First-principles data

Within r²SCAN+rVV10, ZnIn2Te2Se2 in #5 is found to have a modulus of rigidity (G) of 18.1 GPa, an elastic modulus (E) of 46.3 GPa, a Poisson's ratio ν of 0.28, a crystal density of 5.56 g/cm³, a K of 34.0 GPa and a universal elastic anisotropy index of 1.1.
CaSnO3 in R-3 was studied in r2SCAN, where its modulus of rigidity (G) equals 61 GPa and its elastic modulus (E) equals 160 GPa. As measured, CaSnO3 (Pnma) has a shear modulus of 88 GPa (powder, ultrasonic interferometry).
HfTaSn in I4/mmm was studied in r2SCAN, where its modulus of rigidity (G) equals 39.5 GPa, its elastic modulus (E) equals 108 GPa, its Poisson's ratio ν equals 0.37, its crystal density equals 12.7 g/cm³, its K equals 141 GPa and its universal elastic anisotropy index equals 9.8.
RbErS2 in R-3m was studied in r²SCAN+rVV10, where its modulus of rigidity (G) equals 32 GPa and its elastic modulus (E) equals 79 GPa.
C16H20MnN6O8 in #2 was studied in r²SCAN+rVV10, where its modulus of rigidity (G) equals 12.2 GPa, its elastic modulus (E) equals 31.4 GPa, its Poisson's ratio ν equals 0.29, its crystal density equals 1.83 g/cm³, its K equals 22.0 GPa and its universal elastic anisotropy index equals 3.7.
SrBi4Cu3O12 in #204 was studied in r2SCAN, where its modulus of rigidity (G) equals 59.9 GPa, its elastic modulus (E) equals 158 GPa, its Poisson's ratio ν equals 0.32, its crystal density equals 8.11 g/cm³, its K equals 147 GPa and its universal elastic anisotropy index equals 0.14.
Within r2SCAN, ZrVFe4 in F-43m is found to have a modulus of rigidity (G) of 69 GPa and an elastic modulus (E) of 179 GPa.
Within r2SCAN, CaAg(SeO3)2 in C2/c is found to have a modulus of rigidity (G) of 11.4 GPa, an elastic modulus (E) of 31.6 GPa, a Poisson's ratio ν of 0.38, a crystal density of 4.44 g/cm³, a K of 37.7 GPa and a universal elastic anisotropy index of 8.2.